In the gas phase, niobium has an ionization energy of 652 kJ/mol as a free atom. The measured ionization energy of palladium is 804 kJ/mol.